Computed values

NiRu2Al3 in #65 was studied in DFT (r2SCAN), where its volume equals 12.8 Å^3/atom.
NaAg2YCl6 in #146 was studied in r2SCAN+rVV10, where its silver 4d occupation number per atom equals 9.9, its occupied Ag 4d band centre relative to the VBM equals -1.70 eV, its yttrium 4d occupation number per atom equals 1.6, its chlorine 3p occupation number per atom equals 5.6 and its occupied Cl 3p band centre relative to the VBM equals -2.79 eV.
La4MnSi3O13 in #173 was studied in hybrid DFT (HSE06), where its maximum absolute site-projected moment within Mn spheres equals 4.35 μB.
Within hybrid DFT (HSE06), Cs2C2O4 (dicesium oxalate) in #14 is found to have an ion-clamped dielectric constant of 2.39, an index of refraction (n) of 1.55, a n_max − n_min of 0.023, a normal-incidence reflectance below the band gap of 0.046 and a high-frequency polarizability α∞ of 11.7 Å³ per formula unit.
The (130) surface of Mo3CoB3 in #63 (terminated by 2 B, with Mo2B beneath) was studied in DFT (r2SCAN), where its surface formation energy equals 3.12 J m-2.
Within DFT (r2SCAN), K2Li2HfS4 in #12 is found to have a m*h,b of 0.39 m_0 and a hole effective mass at 2° from the a axis of 1.6 m_0.
TiFe2Co2Au in #44 (+2% equibiaxial strain in (001), other strain components zero) was studied in DFT (r2SCAN) (remark: doubtful), where its net magnetization equals 1.23 μ_B/atom.
C(0001) (P63/mmc)/Y2SiO5(20-1) (C2/c) was studied in r2SCAN+rVV10, where its shortest film–substrate distance equals 2.68 Å and its interface dipole potential step ΔV equals -0.50 eV.
Within r2SCAN+rVV10, SnMoSe3Te in Pm is found to have an a of 6.648 Å, a b-axis lattice constant of 3.555 Å, a c-axis lattice parameter of 6.725 Å, a mass per unit volume of 6.422 g/cm3, a mean nearest-neighbour distance of 2.611 Å and a lattice angle β of the conventional cell of 109.6 deg.
Conduction electrons in BaAgScF6 in #163 was studied in r2SCAN with spin–orbit coupling, where its maximum PF/τ at 300 K equals 3.3 ×10¹⁰ W/(m K² s), its maximum PF/τ at 600 K equals 9.1 ×10¹⁰ W/(m K² s) and its maximum PF/τ at 900 K equals 16 ×10¹⁰ W/(m K² s).
(Al2O3)0.361(HfO2)0.49(SiO2)0.15 glass was studied in r2SCAN+rVV10 (remark: a learned potential made the glass), where its dens. equals 5.64 g/cm3.
Within optPBE-vdW, InSnCu2 in #164 (2/2 superlattice) (remark: doubtful: it includes the strain energy of another functional's geometry) is found to have a formation enthalpy of 0.03 eV per atom.
When Bi2Te3 (R-3m) is measured, the C11 is 68.47 GPa (single crystal, 300 K), the C12 is 21.77 GPa (single crystal, 300 K), the C13 is 27.04 GPa (single crystal, 300 K), the C33 is 47.7 GPa (280 K, ultrasound), the C44 is 27.38 GPa (single crystal, 300 K, sound velocity) and the C66 is 23.35 GPa (single crystal, 300 K, sound velocity). Within BLYP, rhombohedral Bi2Te3 in R-3m (remark: it relaxed far from the starting structure; from a calculation that gave no moduli) is found to have an elastic stiffness c11 of 30.9 GPa, an elastic stiffness c12 of 6.6 GPa, an elastic stiffness c13 of 0.0 GPa, an elastic stiffness c33 of 0.3 GPa, an elastic stiffness c44 of 0.3 GPa and an elastic stiffness c66 of 12.1 GPa.
Within HSE06 with spin–orbit coupling, holes in CaTi(PO4)2 in C2/m is found to have a maximum PF/τ at 300 K of 16 ×10¹⁰ W/(m K² s), a maximum PF/τ at 600 K of 26 ×10¹⁰ W/(m K² s) and a maximum PF/τ at 900 K of 31 ×10¹⁰ W/(m K² s).
Within TASK, Cs3RbPd2Te4 in #5 is found to have a calculated Eg of 1.27 eV.
CsI7Br12 in P-1 was studied in r2SCAN+rVV10, where its distance to the convex hull equals 70 meV/atom, its cohesive energy (E_coh) equals 1.64 eV per atom, its mass per unit volume equals 3.96 g/cm3 and its SOC-corrected formation energy equals -0.213 eV per atom.
SbO(AsO4) in #19 was studied in hybrid DFT (HSE06), where its static relative permittivity equals 7.1.
Within DFT (r2SCAN), RbCdPdF6 in #74 is found to have a mean atoms-in-molecules (AIM) charge on Rb of 0.93 e, a mean atoms-in-molecules (AIM) charge on Cd of 1.53 e, a mean atoms-in-molecules (AIM) charge on Pd of 1.59 e and a mean atoms-in-molecules (AIM) charge on F of -0.68 e.
Y6CoI10 in #2 was studied in hybrid DFT (HSE06), where its maximum absolute site-projected moment within Co spheres equals 1.36 μB and its maximum absolute site-projected moment within Y spheres equals 0.13 μB.
Within r2SCAN+rVV10 with HSE06 band edges, a fluorine substitutional on selenium in Ba2AsSe3Br in #62 (Wyckoff position 8d at (0.21, 0.0, 0.42)) is found to have a donor level (+/0) above Ev of 0.92 eV, a donor level (+/0) below Ec of 1.67 eV, an acceptor level (0/-) above Ev of 1.51 eV and an acceptor level (0/-) below Ec of 1.08 eV.
Within DFT (r2SCAN), AlPd2 in #139 (cell parameters taken from AlAu2) is found to have a lowest zone-center optical phonon frequency (negative if imaginary) of 89.10 cm⁻¹.
Mg5InGa in P4/mmm was studied in DFT (r2SCAN), where its DOS at EF equals 0.30 per eV per atom.
When unstrained GdIr2Si2 (I4/mmm) is measured, a = 4.06, c = 9.93 Å (X-ray diffraction). GdIr2Si2 in #139 ((001)-plane biaxial strain: -1%) was studied in DFT (PBEsol), where its a equals 4.004 Å, its c-axis lattice parameter equals 10.03 Å, its mass per unit volume equals 12.35 g/cm3, its mean nearest-neighbour distance equals 2.522 Å, its shortest Si–neighbor distance in the first coordination shell equals 2.382 Å and its longest Si–neighbour distance in the first coordination sphere equals 2.433 Å.
Within r2SCAN with spin–orbit coupling, p-type transport in In2SnTe in #122 (remark: The undoped crystal's own electrons and holes change the coefficient by 10 μV/K or more up to 10¹⁹ per cm³ at 300 K, up to 10¹⁹ at 600 K and up to 10²⁰ at 900 K, and the second set's often at heavier doping and lower temperature too. Those values, of which some even have their sign reversed, hang on the gap, and on giving electrons and holes the same relaxation time. r2SCAN usually makes a gap too narrow. HSE06 gives these bands a gap of 0.19 eV) is found to have a (S²σ/τ)_max at T = 300 K subject to abs(S) ≥ 100 μV/K of 5.0 ×10¹⁰ W/(m K² s) and a (S²σ/τ)_max at T = 600 K subject to abs(S) ≥ 100 μV/K of 19 ×10¹⁰ W/(m K² s).
Ge20Sb22Se58 glass (at.%) was studied in r2SCAN+rVV10 (remark: a learned potential made the glass), where its average Z*(Ge) equals 2.42 e, its average Z*(Sb) equals 2.56 e and its average Z*(Se) equals -1.80 e.
Within DFT (r2SCAN), a niobium substitutional on titanium complexed with a vacant titanium site in rutile titanium(IV) oxide (remark: sensitive to the host's soft mode; the host may rearrange around Nb_Ti–v_Ti(+1)) is found to have a transition level (+/3-) above Ev of 0.28 eV.
Y5BTe4 in #79 was studied in r2SCAN+rVV10, where its perceptual lightness L* equals 60, its redness (a*) equals -2, its yellowness (b*) equals -1 and its chroma (C*ab) equals 2.
Sr2In3Ge2 in #12 was studied in DFT (r2SCAN), where its intensity reflection coefficient at 450 nm equals 62 %, its intensity reflection coefficient at 550 nm equals 62 %, its intensity reflection coefficient at 633 nm equals 60 % and its intensity reflection coefficient at 650 nm equals 60 %.
Within hybrid DFT (HSE06), Co on Nd's site in TlNdS2 in R-3m (remark: further charges may be stable; 4f levels left out) is found to have a double acceptor level (-/2-) above Ev of 1.26 eV and a double acceptor level (-/2-) below Ec of 0.89 eV.
The (0001) surface of TlPa3O8 in R-3m was studied in DFT (PBEsol) (remark: may be polar), where its surface formation energy equals 1.02 J m-2.
NiPtCuGa in #47 was studied in DFT (r2SCAN), where its real part ε1 of the complex permittivity for 633 nm light equals -8.2 and its ε2 at 633 nm equals 23.
Within DFT (r2SCAN), a dilute boron substitutional on germanium in TaRhGe in #62 is found to have a solution energy E_sol at solute saturation of 0.90 eV and a solute misfit volume of -7.7 Å³ per solute atom.